Experimental results

compound	volume of the unit cell (experimental)
AlFeO3 (alloy, R-3c, hexagonal axes, Z = 6, 4 K, TOF neutron powder diffraction)	279.6 Å³, or 9.32 Å³ per atom
MnCrF5 (C2/c, 28 atoms per cell, diffraction)	360 Å³, or 12.86 Å³ per atom
Ba3Al3P5 (R-3c, hexagonal axes, 198 atoms per cell, 200 K, diffraction)	5343 Å³, or 26.99 Å³ per atom
TiC (rock-salt (B1), Fm-3m, 8 atoms per cell, diffraction database reference)	81.07 Å³, or 10.13 Å³ per atom
EuIr2Si2 (I4/mmm, Z = 2, 300 K, synchrotron powder diffraction)	168.6 Å³, or 16.86 Å³ per atom
SiO2 (high-cristobalite, P213, Z = 8, high-temperature form)	360.9 Å³, or 15.04 Å³ per atom
PtS (P42/mmc, 4 atoms per cell, diffraction)	73.45 Å³, or 18.36 Å³ per atom
Sr2CrReO6 (Fm-3m, Z = 4, powder, X-ray diffraction)	477.3 Å³, or 11.93 Å³ per atom